Calculated properties

In the lab, unstrained MnGe (cubic B20 (FeSi type), P213) shows a saturation moment per atom of 1 μB (ceramic, high-field magnetisation). When MnGe (P213) (-3% strain applied along the [001] axis) is calculated with HSE06, the net magnetic moment μ is 1.31 μB/atom.